First-principles data

At the PBEsol+DMFT level, Hf2RhAu3 [P4mm, #99] shows an electronic heat capacity coefficient γ of 6.828 mJ/(mol K²).

At the PBEsol+DMFT level, ZrCo6P4 [P-6m2, #187] (+2.4% equibiaxial strain in (10-10), other strain components zero) shows an electronic heat capacity coefficient γ of 27.97 mJ/(mol K²).

According to PBEsol+DMFT, NbSnS2Se2 [R3m, #160] (external pressure of 3 GPa) has an electronic heat capacity coefficient γ of 10.632 mJ/(mol K²).

At the PBEsol+DMFT level, body-centered cubic molybdenum (Mo) shows an electronic heat capacity coefficient γ of 1.500 mJ/(mol K²). Measurements on Mo (Im-3m) find a Sommerfeld coefficient of 1.83 mJ/(mol K²) (natural isotopic composition).

According to PBEsol+DMFT, WMoRhAl9 [P312, #149] has an electronic heat capacity coefficient γ of 7.01 mJ/(mol K²).

At the PBEsol+DMFT level, RuNbO4 [P-42_1m, #113] shows an electronic heat capacity coefficient γ of 12.846 mJ/(mol K²).

According to PBEsol+DMFT, BaCoRh4P2 [Immm, #71] has an electronic heat capacity coefficient γ of 14.624 mJ/(mol K²).

According to PBEsol+DMFT, Ru6Al2GaB6 [C2/m, #12] has an electronic heat capacity coefficient γ of 12.29 mJ/(mol K²).

At the PBEsol+DMFT level, MnP-type nickel monosilicide (NiSi) (uniaxial strain ε = +2% along [100]) shows an electronic heat capacity coefficient γ of 1.202 mJ/(mol K²). As measured, unstrained NiSi (Pnma) has a Sommerfeld coefficient of 1.73 mJ/(mol K²).

According to PBEsol+DMFT, a (100) film of CuAl8 (about 8 Å thick ({110} on the underlying cubic axes), with Ti for the outermost Al) has an electronic heat capacity coefficient γ of 25.344 mJ/(mol K²).

At the PBEsol+DMFT level, the (10-10) surface of CuAuO2 [P63/mmc] (7.7 Å film) shows an electronic heat capacity coefficient γ of 5.032 mJ/(mol K²).

According to PBEsol+DMFT, HfNi4S4 [I-42m, #121] (biaxial ε_∥ = +1%, (110) plane) has an electronic heat capacity coefficient γ of 67.482 mJ/(mol K²).

At the PBEsol+DMFT level, RhPd [I4_1/amd, #141] (uniaxial strain ε = +3% along [001]) shows an electronic heat capacity coefficient γ of 11.384 mJ/(mol K²).

According to PBEsol+DMFT, D019 Fe3Ge (biaxial ε_∥ = -2.4%, (0001) plane) has an electronic heat capacity coefficient γ of 80.72 mJ/(mol K²).

According to PBEsol+DMFT, Nb3Pd [Pm-3n, #223] has an electronic heat capacity coefficient γ of 11.400 mJ/(mol K²).

At the PBEsol+DMFT level, Ni4AuGa3 [P4/mmm, #123] shows an electronic heat capacity coefficient γ of 12.448 mJ/(mol K²).

At the PBEsol+DMFT level, Ca2Co3Au [R-3m] (+1% biaxial strain in the (10-10) plane) shows an electronic heat capacity coefficient γ of 157.98 mJ/(mol K²).

At the PBEsol+DMFT level, Au2NiIn [I-4m2, #119] shows an electronic heat capacity coefficient γ of 7.532 mJ/(mol K²).

At the PBEsol+DMFT level, a (0 0 1)-oriented surface of Ba2MoO4 [I4/mmm, #139] (6.7 Å slab) shows an electronic heat capacity coefficient γ of 18.431 mJ/(mol K²).

According to PBEsol+DMFT, YCo2BGe [I4mm, #107] has an electronic heat capacity coefficient γ of 6.965 mJ/(mol K²).

At the PBEsol+DMFT level, RhPtAgAl [F-43m] shows an electronic heat capacity coefficient γ of 5.492 mJ/(mol K²).

According to PBEsol+DMFT, a (0 0 1)-oriented surface of TiVGe [I4/mmm, #139] (20.8 Å slab) has an electronic heat capacity coefficient γ of 7.539 mJ/(mol K²).

According to PBEsol+DMFT, TiTa2Fe3 [P4/mmm, #123] has an electronic heat capacity coefficient γ of 38.832 mJ/(mol K²).

According to PBEsol+DMFT, CoNi3Al2 [P2/m, #10] has an electronic heat capacity coefficient γ of 33.390 mJ/(mol K²).